Simulation summary

Within r²SCAN, SrLa3Rh4O12 (space group Pm) is found to have a bulk modulus of 188 GPa.
AuAlSi₂ (space group C2/m, No. 12) was studied in r²SCAN, where its density equals 6.22 g/cm³, its energy above competing phases equals 47 meV/atom, its cohesive energy equals 4.24 eV/atom and its states at Fermi level equals 0.13 per eV per atom.
As measured, MgGeO3 (Pbca) has an optical gap of 5.68 eV (polycrystal, 295 K, diffuse reflectance). post-perovskite magnesium metagermanate was studied in r²SCAN, where its theoretical band gap equals 3.61 eV.
GaAl₆BN₈ (space group P-4m2, No. 115) (biaxially strained by +2% in the (001) plane) was studied in GGA-PBEsol, where its energy relative to the unstrained cell equals 7.029 meV/atom and its mean in-plane stress, positive in tension equals 5.599 GPa.